Calculations on NaNiPu2S4 [Cmcm] with HSE06 yield a calculated spin-resolved band gap (one channel) of 2.37 eV. Calculations on SnSe5 [C2/m] with r2SCAN+rVV10 yield a shear modulus of 18.2 GPa, an elastic modulus of 46.2 GPa, a Poisson ratio (ν) of 0.27, a mass density of 5.61 g/cm3, a bulk modulus under hydrostatic loading of 27.3 GPa and a Ranganathan–Ostoja-Starzewski anisotropy index of 3.2. Calculations on Ba2Pd4CuGe3 [P-4m2] with r²SCAN yield a Bader volume averaged over Ba sites of 24.4 Å^3, a Bader volume averaged over Pd sites of 21.4 Å^3, a Bader volume averaged over Cu sites of 15.4 Å^3 and a Bader volume averaged over Ge sites of 19.2 Å^3. With HSE06, we obtain for LiYTeS [R3m] a calculated band gap of 1.70 eV. With rVV10, we obtain for ordered HfSe1.5Te0.5 [Pm] a density of states within about 0.2 eV of the Fermi energy of 0.078 states/eV per atom. With r²SCAN, we obtain for CaZnSn [P63mc] (remark: metallic, and in good metals electrons carry most of the heat) a Wiedemann–Franz electronic thermal conductivity at 300 K of 19 W/m·K, a Pugh ratio (K/G) of 1.26, a longitudinal speed of sound of 4.51 km s⁻¹, a transverse acoustic velocity of 2.80 km s⁻¹, a mean acoustic wave velocity of 3.09 km s⁻¹, a TD of 321 K and an amorphous limit of the lattice thermal conductivity of 0.68 W/m·K. Calculations on positive charge carriers (holes) in Ba2MgSbAs [Cmc2_1] with r2SCAN + SOC (remark: The undoped crystal's own electrons and holes change the coefficient by 10 μV/K or more up to 10¹⁸ per cm³ at 900 K, and the second set's often at heavier doping and lower temperature too. Those values hang on the gap, and on giving electrons and holes the same relaxation time. r2SCAN usually makes a gap too narrow. HSE06 gives these bands a gap of 1.24 eV) yield a thermoelectric power at 900 K and a carrier density of 1e+18 cm⁻³ of 609 μV K⁻¹, a thermoelectric power at 900 K and a carrier density of 1e+19 cm⁻³ of 439 μV K⁻¹, a thermoelectric power at 900 K and a carrier density of 1e+20 cm⁻³ of 251 μV K⁻¹ and a thermoelectric power at 900 K and a carrier density of 1e+21 cm⁻³ of 97 μV K⁻¹. Calculations on C14H32B2MnO18 [P-1] with r2SCAN+rVV10 yield an electron effective mass me* along the c direction of 1.2 m₀, a me* at 6° from a of 13 m₀ and an effective electron mass at 5° to the b* axis of 45 m₀. Calculations on SrNb7O9 [P4/mmm] with r²SCAN yield a real part ε1 of the complex permittivity for 633 nm light of 2.5 and an absorptive part ε2 of the complex permittivity for 633 nm light of 15. Calculations on columbite-type magnesium metavanadate [Pbcn] with r²SCAN yield a magnesium electric field gradient (Vzz) of 0.60 ×10²¹ V/m², an asymmetry parameter of the electric field gradient at Mg of 0.10, an absolute value of the nuclear quadrupole coupling constant of magnesium of 2.89 MHz, a maximum magnesium nuclear quadrupole resonance (NQR) frequency of 0.866 MHz, a vanadium electric field gradient (Vzz) of 4.51 ×10²¹ V/m² and an asymmetry parameter of the electric field gradient at V of 0.41. With r2SCAN+U, we obtain for Ba7Cr(BO3)6 [P-1] (at 300 K) a percentage ratio of third-order to harmonic forces under classical thermal sampling of 15, a Γ_4ph as a percentage of Γ_total for heat-carrying phonons of 10 and a percentage of lattice thermal conductivity from wave-like tunnelling of 28. Calculations on C10H8Cl2N2S2Si [P-1] with HSE06 yield a calculated smallest direct band-gap energy Eg,dir of 3.51 eV and a calculated Eg (with SOC) of 3.45 eV. With r²SCAN, we obtain for Li2BiS3 [P-1] a first-neighbor distance r(S–S) of 2.11 Å, a dNN(Li–S) of 2.41 Å and a dNN(Bi–S) of 2.56 Å. With r²SCAN, we obtain for CaMg4Ag2 [Cmmm] an unscreened Drude plasma frequency ħω_p of 6.69 eV, a minimum unscreened ħω_p over polarizations of 6.25 eV, a lowest bulk plasmon energy of 9.36 eV, a LSPR quality factor −ε′/ε″ (λ = 633 nm) of 2.0, an αs (opaque sample) of 15 % and a daylight transmittance of a 10 nm film of 37 %. Calculations on the (131) surface of Sc3IrZn2 [Cmmm] with r²SCAN yield an electron work function of 3.82 eV. Calculations on Sc4MgIn5 [P4/mmm] with r²SCAN yield a largest local spin moment inside an integration sphere of 0.42 μB. With BKS (force field), we obtain for α-cristobalite silicon dioxide [P4_12_12] ((100)-plane biaxial strain: -1%) a V/N of 12.9 Å^3/atom. In the lab, unstrained SiO2 (P41212) shows a volume of 14.27 Å³/atom (diffraction). Calculations on Ca3Ag3Zn8 [Immm] with r²SCAN yield a compression modulus of 65 GPa. Calculations on the cubic DyH2(111)/cubic GaN(110) interface with r2SCAN+rVV10 yield a shortest film–substrate distance of 1.73 Å and an interface dipole Δ of -1.36 eV. Calculations on LaYMn4Si4 [Cmmm] with r2SCAN+rVV10 yield a magnetization M of 0.89 μ_B/atom. Calculations on the (100) face of LiEuSb [Pnma] (a half-occupied layer of Eu termination above Li, Sb, Sb, Li, 2 Eu and Li) with r2SCAN+rVV10 yield an electron work function of 2.20 eV. With r2SCAN+rVV10, we obtain for Sr2MnTe3 [Pnma] a V/N of 32.9 Å^3/atom. With r²SCAN, we obtain for La2Pt4CuSi3 [P-4m2] a calculated band gap of 0.00 eV. Calculations on CsSbTe2 [R-3m] with r2SCAN+rVV10 yield a magnetization M of 0.00 μ_B/atom. With r²SCAN, we obtain for BaZr4N6 [Cmcm] a Bader volume averaged over Ba sites of 21.0 Å^3, a Bader volume averaged over Zr sites of 11.2 Å^3 and a Bader volume averaged over N sites of 14.6 Å^3. With r2SCAN + SOC, we obtain for electrons in the conduction band of ordered Zr0.5Ti0.5O2 [P1] (remark: The electrons are so heavy that they may hop rather than move in bands, which the calculation assumes) a thermoelectric power at 600 K and a carrier density of 1e+18 cm⁻³ of -775 μV K⁻¹, a thermoelectric power at 600 K and a carrier density of 1e+19 cm⁻³ of -577 μV K⁻¹, a thermoelectric power at 600 K and a carrier density of 1e+20 cm⁻³ of -378 μV K⁻¹ and a thermoelectric power at 600 K and a carrier density of 1e+21 cm⁻³ of -179 μV K⁻¹. Calculations on MgRh4Zn3 [R-3m] with r²SCAN yield a shear modulus of 77.7 GPa, an elastic modulus of 203 GPa, a Poisson ratio (ν) of 0.31, a mass density of 9.64 g/cm3, a bulk modulus under hydrostatic loading of 175 GPa and a Ranganathan–Ostoja-Starzewski anisotropy index of 0.57. With r2SCAN+U+rVV10, we obtain for CrV2Cl6 [P-1] an in-plane electron mass of 12 m₀, a conduction-band density-of-states effective mass of 11 m₀, an electron effective density of states (Nc) at 300 K of 8.6e+20 cm^-3, an energy separation to the next conduction band of the same spin of 1.31 eV, a mh of 5.1 m₀ and an in-plane hole effective mass m*h,∥ of 5.7 m₀. With r²SCAN, we obtain for ZrTaAl2 [Pnma] a first-neighbor distance r(Al–Al) of 2.61 Å, a dNN(Ta–Al) of 2.76 Å and a dNN(Zr–Al) of 2.81 Å. Calculations on Cu(OH)F [P21/c] with r2SCAN+rVV10 (remark: without LO-TO splitting) yield an ω_max(Γ) of 3166 1/cm. Calculations on H2AlBr5 [P1] with HSE06+BSE yield a lowest direct exciton binding energy of 1.385 eV, a lowest optically allowed excitonic transition energy of 4.482 eV and a 589 nm refractive index with excitonic contributions included of 1.858. Calculations on LaCoIn [C2/m] with r²SCAN yield a mass density of 7.67 g/cm3.